Simulation summary

compound & space group & system & functional & remark & result & measured \\
\hline
CdHgTe$_2$ & Cm, #8 & - & r²SCAN + spin-orbit coupling & The undoped crystal's own electrons and holes change the coefficient by 10 μV/K or more up to 10¹⁸ per cm³ at 300 K, up to 10¹⁹ at 600 K and up to 10¹⁹ at 900 K, and the second set's often at heavier doping and lower temperature too. Those values, of which some even have their sign reversed, hang on the gap, and on giving electrons and holes the same relaxation time. r2SCAN usually makes a gap too narrow. HSE06 gives these bands a gap of 0.46 eV & electrical conductivity per relaxation time σ/τ of the undoped material in its most conductive direction at room temperature 0.13 ×10¹⁸ per Ω m s; electrical conductivity per relaxation time σ/τ of the undoped material in its most conductive direction at 600 K 0.64 ×10¹⁸ per Ω m s; electrical conductivity per relaxation time σ/τ of the undoped material in its most conductive direction at 900 K 1.4 ×10¹⁸ per Ω m s; intrinsic conductivity per relaxation time σ/τ at room temperature along the second most conductive axis 0.13 ×10¹⁸ per Ω m s; intrinsic conductivity per relaxation time σ/τ at 600 K along the second most conductive axis 0.62 ×10¹⁸ per Ω m s; intrinsic conductivity per relaxation time σ/τ at 900 K along the second most conductive axis 1.4 ×10¹⁸ per Ω m s & - \\
Cs3Pm2BiSe6 & C2/m & - & r²SCAN+rVV10 shifted to the HSE06 gap & - & refractive index at 589 nm normal to the ab plane 2.53; refractive index along the b axis at 589 nm 2.73; refractive index n$_a$ at 589 nm 2.73 & - \\
F₂GaO₆ScSe₂ & Pm & at the lattice parameters of LuScSe₂O₆F₂ & HSE06 & - & theoretical direct band gap 4.611 eV & - \\
CuAl(SO4)2Cl·14H2O & P-1 & - & r²SCAN+rVV10 & - & μ$_{0M}$ 0.023 T & - \\
NH$_8$F$_5$ & I4$_1$/a, #88 & - & r²SCAN+rVV10 & - & average volume per atom 9.1 A^3/atom & volume 9.95 Å³/atom (diffraction) \\
ScZrGe2 & Amm2 & - & r2SCAN & - & mean imaginary dielectric constant ε₂ due to interband transitions at wavelengths of 800 to 2500 nm 25 & - \\
AlB2-type YB$_2$ & P6/mmm, #191 & Rh substituting for Y (Rh$_{Y}$), 1-in-8 replacement & PBEsol+DMFT & - & largest long-lived d-shell local moment in the paramagnetic state 0.109 μ_B; largest instantaneous d-shell magnetic moment 1.345 μ_B & - \\
SrRa$_2$Se$_3$ & P$\bar{3}$m1, #164 & N substituting for Se (N$_{Se}$), site multiplicity 1, Wyckoff letter b, coordinates 0, 0, 0.5 & HSE06 & - & (0/1-) charge transition level above the VBM 1.95 eV; (0/1-) charge transition level below the CBM 1.01 eV & - \\
osmium on an aluminum phosphide (001) substrate & - & - & r²SCAN with HSE06 band edges & this method failed a lab check: a barrier's change between two contacts on one III–V crystal; this method failed a lab check: a barrier's change between two nitrides or other such compounds on Si or Ge & Schottky barrier to the conduction band 0.59 eV; Schottky barrier to the valence band 1.67 eV & - \\
CrHf2NbN4 & I-4m2 & - & PBEsol+DMFT & - & largest long-lived d-shell local moment in the paramagnetic state 2.997 μ_B; largest instantaneous d-shell magnetic moment 3.259 μ_B & - \\
BaNi(SO4)2 & C2/m & (100) surface, ending in O over O and S, from the bulk band edges & r²SCAN+U & - & E$_{vac}$ − E$_{VBM}$ 8.08 eV & - \\
PrGeSi & Imma & - & r2SCAN & - & bulk modulus 76 GPa & - \\
Zn$_2$Mg$_3$SeTe$_4$ & R3m, #160 & - & r2SCAN & - & lowest q = 0 optical phonon frequency ν$_{opt}$ (minus sign if imaginary) 26.46 cm⁻¹ & - \\
ZnBaGeSe$_4$ & Ama2, #40 & - & r²SCAN+rVV10 shifted to the HSE06 gap & - & theoretical excess of the optical onset over the energy gap 0.69 eV; lowest photon energy with direct absorption coefficient α$_{dir}$ ≥ 10 μm⁻¹ 3.44 eV; direct optical absorption coefficient α at λ = 589 nm 0.00 per μm; limiting efficiency of a 0.5-micrometre-thick solar cell based on the direct absorption spectrum 3.0 % & - \\
cubic barium zirconate (100)/tetragonal palladium sulfide (001) heterostructure & - & - & r²SCAN+rVV10 with HSE06 band edges & - & VBO (BaZrO$_3$ − PdS) -1.23 eV; CBO (BaZrO$_3$ − PdS) 2.57 eV & - \\
Zr$_5$S$_4$ & I4/m, #87 & - & r2SCAN & - & elastic stiffness constant C$_{16}$ 14.3 GPa & - \\